| Crystal | Space group | System | Theory | Result | experiment |
|---|---|---|---|---|---|
| D03 V3Al | - | double counting: following, kelvin: 600 | PBEsol+DMFT at 600 K, paramagnetic | paramagnetic DMFT band gap 0.0 eV; DMFT mass renormalization 1.5; DMFT-calculated electronic heat capacity coefficient per f.u. 10.5 mJ/(mol K²); largest long-lived local moment along one axis in paramagnetic DMFT 0.5 Bohr magnetons; maximum instantaneous local moment along a single axis (DMFT) 2.06 Bohr magnetons | V3Al (phase not stated): band gap = 0 eV (a metal, no gap) |
| rhombohedral chromic chloride | - | u: 7.1, double counting: following, kelvin: 600 | PBEsol+DMFT at 600 K with U = 7.1 eV, paramagnetic | paramagnetic DMFT band gap 1.8 eV; largest long-lived local moment along one axis in paramagnetic DMFT 3.1 Bohr magnetons; maximum instantaneous local moment along a single axis (DMFT) 3.22 Bohr magnetons | CrCl3 (R-3): optical gap = 1.76 eV (single crystal, low-temperature absorbance) |
| Rb3Mn2O8 | R-3m | double counting: following, kelvin: 600 | PBEsol+DMFT at 600 K, paramagnetic | paramagnetic DMFT band gap 0.0 eV; DMFT mass renormalization 1.3; DMFT-calculated electronic heat capacity coefficient per f.u. 50.1 mJ/(mol K²); largest long-lived local moment along one axis in paramagnetic DMFT 0.5 Bohr magnetons; maximum instantaneous local moment along a single axis (DMFT) 1.81 Bohr magnetons | - |
| Lu2Co11Ni6 | R-3m | double counting: fixed, kelvin: 600 | PBEsol+DMFT at 600 K with a fixed double counting, paramagnetic | paramagnetic DMFT band gap 0.0 eV; DMFT mass renormalization 2.2; DMFT-calculated electronic heat capacity coefficient per f.u. 316.9 mJ/(mol K²); largest long-lived local moment along one axis in paramagnetic DMFT 1.0 Bohr magnetons; maximum instantaneous local moment along a single axis (DMFT) 1.65 Bohr magnetons | - |
| Zr2Mn3P | P63/mmc | double counting: fixed, kelvin: 600 | PBEsol+DMFT at 600 K with a fixed double counting, paramagnetic | paramagnetic DMFT band gap 0.0 eV; DMFT mass renormalization 3.1; DMFT-calculated electronic heat capacity coefficient per f.u. 84.1 mJ/(mol K²); largest long-lived local moment along one axis in paramagnetic DMFT 1.6 Bohr magnetons; maximum instantaneous local moment along a single axis (DMFT) 2.53 Bohr magnetons | - |
| AlRuO4 | I41md | double counting: following, kelvin: 600 | PBEsol+DMFT at 600 K, paramagnetic | paramagnetic DMFT band gap 0.3 eV; largest long-lived local moment along one axis in paramagnetic DMFT 2.2 Bohr magnetons; maximum instantaneous local moment along a single axis (DMFT) 2.58 Bohr magnetons | - |
| Y3MnNi8 | R-3m | double counting: fixed, kelvin: 600 | PBEsol+DMFT at 600 K with a fixed double counting, paramagnetic | paramagnetic DMFT band gap 0.0 eV; largest long-lived local moment along one axis in paramagnetic DMFT 3.2 Bohr magnetons; maximum instantaneous local moment along a single axis (DMFT) 3.40 Bohr magnetons | - |
| L10 CoNi | P4/mmm | double counting: fixed, kelvin: 600 | PBEsol+DMFT at 600 K with a fixed double counting, paramagnetic | paramagnetic DMFT band gap 0.0 eV; DMFT mass renormalization 2.3; DMFT-calculated electronic heat capacity coefficient per f.u. 39.4 mJ/(mol K²); largest long-lived local moment along one axis in paramagnetic DMFT 1.0 Bohr magnetons; maximum instantaneous local moment along a single axis (DMFT) 1.68 Bohr magnetons | - |
| Fe2B7 | C2/m | double counting: fixed, kelvin: 600 | PBEsol+DMFT at 600 K with a fixed double counting, paramagnetic | paramagnetic DMFT band gap 0.0 eV; DMFT mass renormalization 1.3; DMFT-calculated electronic heat capacity coefficient per f.u. 8.4 mJ/(mol K²); largest long-lived local moment along one axis in paramagnetic DMFT 0.4 Bohr magnetons; maximum instantaneous local moment along a single axis (DMFT) 1.72 Bohr magnetons | - |
| TiSI | Pmmn | double counting: following, kelvin: 600 | PBEsol+DMFT at 600 K, paramagnetic | paramagnetic DMFT band gap 0.0 eV; DMFT mass renormalization 1.3; DMFT-calculated electronic heat capacity coefficient per f.u. 5.5 mJ/(mol K²); largest long-lived local moment along one axis in paramagnetic DMFT 0.2 Bohr magnetons; maximum instantaneous local moment along a single axis (DMFT) 1.53 Bohr magnetons | - |
| Co2NiPd | P4/nmm | j: 0.45, double counting: fixed, kelvin: 600 | PBEsol+DMFT at 600 K with J = 0.45 eV and a fixed double counting, paramagnetic | paramagnetic DMFT band gap 0.0 eV; DMFT mass renormalization 2.0; DMFT-calculated electronic heat capacity coefficient per f.u. 59.3 mJ/(mol K²); largest long-lived local moment along one axis in paramagnetic DMFT 0.7 Bohr magnetons; maximum instantaneous local moment along a single axis (DMFT) 1.53 Bohr magnetons | - |
| HfFe4P2 | P42/mnm | double counting: fixed, kelvin: 600 | PBEsol+DMFT at 600 K with a fixed double counting, paramagnetic | paramagnetic DMFT band gap 0.0 eV; largest long-lived local moment along one axis in paramagnetic DMFT 0.8 Bohr magnetons; maximum instantaneous local moment along a single axis (DMFT) 1.94 Bohr magnetons | - |